First-principles data

At the r2SCAN level, Ti5Ga3 (I4/mcm) shows a largest spin magnetic moment in an atom-centered sphere of 0.74 μB and an energy of the most stable non-altermagnetic spin configuration with respect to the most stable altermagnetic one of -49 meV per magnetic atom.
At the r2SCAN+U+rVV10 level, NH4CoPO4·H2O (Pnma) shows a largest spin magnetic moment in an atom-centered sphere of 2.61 μB and an energy of the most stable non-altermagnetic spin configuration with respect to the most stable altermagnetic one of 0.0 meV per magnetic atom.
According to r2SCAN+U, Tl3Zn2NiF9 (P-3m1) has a largest spin magnetic moment in an atom-centered sphere of 1.76 μB.
According to r2SCAN, Na2GdOsO6 (C2/m) has a largest spin magnetic moment in an atom-centered sphere of 6.83 μB.
At the r2SCAN+U level, FeMoO4Cl (P4/nmm) shows a largest spin magnetic moment in an atom-centered sphere of 3.93 μB.
According to r2SCAN+U+rVV10, MoOF (P3m1) has a largest spin magnetic moment in an atom-centered sphere of 1.73 μB.
According to r2SCAN, manganese phosphorus trisulfide (P2_1/c) has a largest spin magnetic moment in an atom-centered sphere of 4.31 μB and an energy of the most stable non-altermagnetic spin configuration with respect to the most stable altermagnetic one of -9.5 meV per magnetic atom. As measured, MnPS3 (C2/m) has an ordered moment of 4.43 μB (for Mn, by neutron diffraction).
At the r2SCAN level, Sc2Fe2Ga2C (C2/m) shows a largest spin magnetic moment in an atom-centered sphere of 2.18 μB.
At the r2SCAN level, V12AuAl3 (Pmmm) shows a largest spin magnetic moment in an atom-centered sphere of 1.09 μB and an energy of the most stable non-altermagnetic spin configuration with respect to the most stable altermagnetic one of -0.7 meV per magnetic atom.
At the r2SCAN+U+rVV10 level, Na2WCl6 (P2_1/c) shows a largest spin magnetic moment in an atom-centered sphere of 1.27 μB and an energy of the most stable non-altermagnetic spin configuration with respect to the most stable altermagnetic one of -1.1 meV per magnetic atom.
At the r2SCAN level, BaAgF6 (P-1) shows a largest spin magnetic moment in an atom-centered sphere of 0.38 μB.
At the r2SCAN+U level, Ca2Mn9O13 (P-1) shows a largest spin magnetic moment in an atom-centered sphere of 4.17 μB.
According to r2SCAN+U, CsEuMnO3 (Cmcm) has a largest spin magnetic moment in an atom-centered sphere of 6.10 μB and an energy of the most stable non-altermagnetic spin configuration with respect to the most stable altermagnetic one of -24 meV per magnetic atom.
According to r2SCAN, LaCoGe (P4/nmm) has a largest spin magnetic moment in an atom-centered sphere of 1.48 μB.
At the r2SCAN+U level, manganese selenite (P2_1/c) shows a largest spin magnetic moment in an atom-centered sphere of 4.20 μB, an average spin splitting in the highest 1 eV of occupied states of 0.012 eV, a splitting between spin-up and spin-down bands averaged over the bottom 1 eV of empty states of 0.024 eV and an energy of the most stable non-altermagnetic spin configuration with respect to the most stable altermagnetic one of 0.9 meV per magnetic atom. Experiment gives MnSeO3 (Pnma) an ordered moment of 4.64 μB (for Mn, 2.6 K, neutron powder diffraction).
According to r2SCAN, KFeHfS3 (P2_1/m) has a largest spin magnetic moment in an atom-centered sphere of 2.61 μB.
According to r2SCAN, V2Pd8Si (Immm) has a largest spin magnetic moment in an atom-centered sphere of 1.64 μB.
According to r2SCAN, La2Fe2Si2B (C2/m) has a largest spin magnetic moment in an atom-centered sphere of 1.37 μB.
According to r2SCAN+U+rVV10, MoBr2Cl2 (C2/m) has a largest spin magnetic moment in an atom-centered sphere of 1.44 μB.
At the r2SCAN level, CoMn2N2 (I4/mmm) shows a largest spin magnetic moment in an atom-centered sphere of 3.37 μB.
At the r2SCAN+rVV10 level, RbPdNpSe3 (P2_1/m) shows a largest spin magnetic moment in an atom-centered sphere of 3.13 μB.
According to r2SCAN+rVV10, K(O2)F2 (C2/m) has a largest spin magnetic moment in an atom-centered sphere of 0.31 μB.
According to r2SCAN, Y5Sn (Cmmm) has a largest spin magnetic moment in an atom-centered sphere of 0.48 μB.
According to r2SCAN+U+rVV10, Na2PbMnBr6 (R3) has a largest spin magnetic moment in an atom-centered sphere of 4.56 μB.